Crystal; Symmetry; System; experiment; Theory; Remark; Result
monoclinic Co₂Zr₃Si₄; C2/m, #12; Hf(Zr) defect (13-fold site), on 1 of 9 sublattice sites; -; r²SCAN; -; "lattice constant a 9.934 Å; lattice constant b 3.867 Å; lattice constant c 7.496 Å; mean distance from the doped site to its 13 nearest neighbours 2.851 Å; change in volume per atom -0.329 %"
monoclinic cobalt(II) metavanadate (CoV₂O₆); C2/c, #15; -; -; r2SCAN+U; -; elastic constant (C46) -5.2 GPa
monoclinic Sc₂OCl₂; C2/m, #12; -; -; r2SCAN+rVV10; -; bulk modulus 37 GPa
rhombohedral HgZn₂S₃; R3m, #160; -; -; Stillinger-Weber (force field); -; volume 21 Å³ per atom
rhombohedral GaIrSe₃; R3m, #160; -; -; r2SCAN+rVV10; -; volume 22 Å³ per atom
tetragonal Sc₂FeGeC; P4/mmm, #123; -; -; r²SCAN; -; "plasma frequency 2.75 eV; rms Fermi velocity 3.98 ×10⁵ m/s; resistivity times mean free path 27.2 ×10⁻¹⁶ Ω m²; lowest plasma frequency 2.41 eV; highest plasma frequency 2.91 eV; resistivity times mean free path along best axis 23.9 ×10⁻¹⁶ Ω m²"
3R-tungsten disulphide; -; (0001)-plane biaxial strain: +4.5%, cell clamped out of plane; unstrained WS2 (3R, R3m): optical gap 2.07 eV; rev-vdW-DF2; -; calculated band gap 0.4 eV
trigonal Sr₂MgH₆; P-3m1, #164; -; -; r2SCAN+rVV10; -; "shear modulus 41 GPa; Young's modulus 96 GPa"
monoclinic Pb₃Os₂O₈; P2/m, #10; -; -; HSE; -; volume 17 Å³ per atom
Ho3Ni6Al2; Im-3m; -; -; r²SCAN; -; "states at the Fermi level per eV per atom of its element (Ho 5d) 0.63; states at the Fermi level per eV per atom of its element (Ni 3d) 0.34; states at the Fermi level per eV per atom of its element (Al 3p) 0.51"
monoclinic NaLa(SeO₃)₂; P2₁/c, #14; -; -; r²SCAN; -; elastic constant (C46) -4.1 GPa
monoclinic Pb₂PdBr₆; P2₁/c, #14; -; -; HSE; -; "electronic permittivity 5.64; refractive index 2.38; birefringence 0.111; reflectance below the gap 0.166; electronic polarisability 37.9 Å³ per formula unit"
tetragonal Cu₃Au₁₂Al; P4/mmm, #123; -; -; r²SCAN; -; mean interband ε2 from 800 to 2500 nm 30
CuGaTe₂(110)/InGaAs₂(112) [zincblende (110)] heterointerface, fit 2; -; -; -; r2SCAN+rVV10 with HSE06 band edges; not checked against measurements; "valence offset (film less substrate) 0.12 eV; conduction offset (film less substrate) 0.76 eV"
rhombohedral GaAl₂VO₆; R3, #146; -; -; r2SCAN+U and HSE06; -; elastic constant (C15) -1.7 GPa
triclinic C₁₄H₁₀FN₃O; P-1, #2; -; -; r2SCAN+rVV10; -; "electron mass (along a) 2.4 m_e; electron mass (at 6° from b) 6.8 m_e; electron mass (at 5° from the normal to the ab plane) 45 m_e"
KPdPaSe3; Cmcm; -; -; r2SCAN + SOC; -; "valence spin splitting 0.00 meV; valence spin splitting coefficient α 0.00 eV Å; conduction spin splitting 0.00 meV; conduction spin splitting coefficient α 0.00 eV Å"
monoclinic Sc₂Mn₂Ga₂C(0 1 0) surface; C2/m, #12; film thickness 4.9 Å; -; GGA-PBEsol; -; surface energy 2.1 J/m²
Na5ReO6; C2/m; -; volume 10.83 Å³/atom (diffraction); r²SCAN; -; volume 12 Å³ per atom
orthorhombic ScMoO₄; Pbcn, #60; -; -; r2SCAN+U; -; mean spins with what they induce (Mo) 1 μB
Sr2Cu2Cl7; C2/m; -; -; HSE; -; calculated least direct gap 1.13 eV
tetragonal NpPd₂Si₂; I4/mmm, #139; -; -; r²SCAN; -; density 9.65 g/cm³
amorphous InGaZnO4; -; interstitial B, mean over sites, Fermi level at the valence band's top, against α-rhombohedral B; -; r²SCAN; "the same calculation in HSE06 failed its lab check; a learned potential made the glass"; formation energy (charge +3) -6.48 eV
Au2CuSn; Fm-3m; -; -; PET-OMat-S (machine-learned potential); -; lowest optical phonon at the zone centre (negative if imaginary) 70.98 cm⁻¹